Formula  Space group  System  Functional  Remark  Result  experimental value
Rb₃Ta₂AsS₁₁  Cc  at the r2SCAN+rVV10 geometry  G0W0@PBE  -  calculated VBM–CBM gap 3.11 eV  optical gap 2.21 eV (powder, electronic absorption spectroscopy)
CoAl₂  P4/mmm  Al-site Cd, 1 out of 16  DFT-r2SCAN  -  DOS within ~0.4 eV of EF 0.391 states/eV per atom  -
NiAs-type barium monoxide  P6₃/mmc  -  DFT-r2SCAN  -  energy above the convex hull 15 meV atom⁻¹; E_coh per atom 5.18 eV per atom; theoretical density 6.20 g/cm3  BaO (Fm-3m): cohesive energy 5.09 eV per atom; BaO (halite, Fm-3m): density 6.09 g/cm³ (calculated from molar volume)
amorphous Ga₄₀O₆₀  -  Ga-site In, site average  DFT-HSE06  this method failed its lab check; a learned potential made the glass; only 3 of 6 sites gave a value; often metastable  (-/0) acceptor level above the valence band 4.79 eV; (-/0) acceptor level below the conduction band -1.07 eV; (2-/-) double acceptor level above the valence band 3.33 eV; (2-/-) double acceptor level below the conduction band 0.39 eV  -
Cu2MgAlTe4  I-42m  -  r2SCAN+rVV10  -  unscreened Drude plasma energy 2.69 eV; smallest principal value of unscreened ħω_p 2.41 eV; energy of the lowest plasmon mode 1.34 eV; width of the transparent region above the plasmon frequency 1.48 eV; solar absorptance of an opaque sample 72 %; visible light transmittance of a 10 nm film 88 %  -
PdAu2Zn2  R-3m  -  DFT-r2SCAN  -  L* 87; CIELAB a* -3; colour coordinate b* 21; colour coordinate C* (CIELAB) 21  -
indium monotelluride  R3m  under biaxial strain of -1.5% in the (0001) plane  DFT (LDA)  -  volume 33.7 Å3/atom  unstrained InTe (Fm-3m): volume 29.22 Å³/atom (diffraction)
GdCoSnH₂  P6₃/mmc  -  DFT-HSE06  -  calculated VBM–CBM gap 0.00 eV  -